Calculated properties

Q: What does PBEsol give for MgNiCuSn (F-43m)?
A: The elastic Debye temperature is 324.4 K.

Task: estimate the PBEsol result for MgO5TiZr (C2/m, monoclinic).
Answer: elastic Debye temperature 559.0 K

Task: estimate the PBEsol result for HgTe5Zn4 (R3m, rhombohedral).
Answer: elastic Debye temperature 199.2 K

Task: estimate the PBEsol result for HfP2Sc (R-3m, rhombohedral).
Answer: elastic Debye temperature 438.3 K

Task: estimate the HSE06 result for niobium disilicide (Cmcm, orthorhombic).
Answer: elastic Debye temperature 549.4 K
Experimentally, NbSi2 (P6222) has a Debye temperature of 579 K (calorimetric, low-temperature specific heat).

Task: estimate the PET-OMat-S (machine-learned potential) result for Hg2SSe (P3m1, trigonal).
Answer: elastic Debye temperature 154.0 K

Q: What does PET-OMat-S (machine-learned potential) give for CuHfSn (P-62m, hexagonal)?
A: The elastic Debye temperature is 269.9 K.

Q: What does HSE06 give for La4SbP2Te (P2/m)?
A: The elastic Debye temperature is 277.0 K.

Q: What does PBEsol give for AsNb4P3 (Pmm2, orthorhombic)?
A: The elastic Debye temperature is 525.1 K.

Q: What does PET-OMAD-S (machine-learned potential) give for GeSi (I212121, orthorhombic)?
A: The elastic Debye temperature is 404.4 K.

Q: What does PBEsol give for Ca2O6SeZn (R-3, rhombohedral)?
A: The elastic Debye temperature is 454.4 K.

Task: estimate the r2SCAN result for Ga5N6Sc (Pmm2, orthorhombic) (constrained to the Ga5AlN6 lattice).
Answer: elastic Debye temperature 565.8 K